We ran AM05 on Ca₄RhAl₃ (No. 25) and found that its calculated energy band gap is 0.00 eV. We ran DFT (r2SCAN) on LiAg₂PdCl₆ (No. 1) and found that its calculated energy band gap is 0.63 eV. We ran DFT (r2SCAN) on LaSc₂ (No. 166) and found that its calculated energy band gap is 0.00 eV. When CaCdH₂O₂F₂ (No. 6) is calculated with DFT (r2SCAN), the calculated energy band gap is 3.83 eV. When β-SnS (Cmcm) (+1.6% uniaxial strain along [010]) is calculated with HSEsol, the calculated energy band gap is 0.48 eV. In the lab, unstrained SnS (orthorhombic, Pnma) shows a band gap of 1.07 eV (ceramic). When Ag3(PO4)2 (P-1) is calculated with hybrid DFT (HSE06), the calculated energy band gap is 1.03 eV. When C14H12N4 (P-1) is calculated with hybrid DFT (HSE06), the calculated energy band gap is 3.50 eV. When SrMg₂Ti₂O₇ (No. 44) (ε = -3% along [100], all other strain components zero) is calculated with hybrid DFT (HSE06), the calculated energy band gap is 3.83 eV. We ran hybrid DFT (HSE06) on C₅H₆O₄ (No. 2) and found that its calculated energy band gap is 5.12 eV. We ran hybrid DFT (HSE06) on C13H14N4OS (P21) and found that its calculated energy band gap is 3.81 eV. When KCe₂S₆ (No. 71) is calculated with r2SCAN+rVV10, the calculated energy band gap is 0.00 eV. We ran hybrid DFT (HSE06) on Na₂S₂O₅ (No. 14) and found that its calculated energy band gap is 4.89 eV. When BeZn₂Te₃ (No. 36) is calculated with TASK, the calculated energy band gap is 2.92 eV. When RbAg₂Cl₃ (No. 71) is calculated with hybrid DFT (HSE06), the calculated energy band gap is 2.81 eV. When MgPdInSn (No. 156) is calculated with hybrid DFT (HSE06), the calculated energy band gap is 0.00 eV. When Ag₃Y₆Al₂In (No. 71) is calculated with vdW-DF2, the calculated energy band gap is 0.00 eV. When CrSi₁₅N₃₂ (No. 148) is calculated with DFT (r2SCAN), the calculated energy band gap is 0.49 eV. When RbLi₂YCl₆ (No. 148) (at 4 GPa) is calculated with revM06, the calculated energy band gap is 8.53 eV. We ran hybrid DFT (HSE06) on RbCuAm2S4 (Cmcm) and found that its calculated energy band gap is 0.67 eV. When PtNi₂Si₂ (No. 127) is calculated with PBEsol+DMFT, the calculated energy band gap is 0.00 eV. We ran DFT (r2SCAN) on SrRh2Sb2 (P4/nmm) and found that its calculated energy band gap is 0.00 eV. We ran GAM on CrVF₆ (No. 148) (remark: doubtful: the gap is so narrow that the bands may be crossed or inverted) and found that its calculated energy band gap is 0.10 eV. We ran hybrid DFT (HSE06) on Li4Ba2GeSi (Pmm2) and found that its calculated energy band gap is 0.00 eV. When BN (No. 194) is calculated with GW (G0W0@r2SCAN), the calculated energy band gap is 5.61 eV. Measurements on it find a band gap of 6.4 eV (hexagonal, approximate).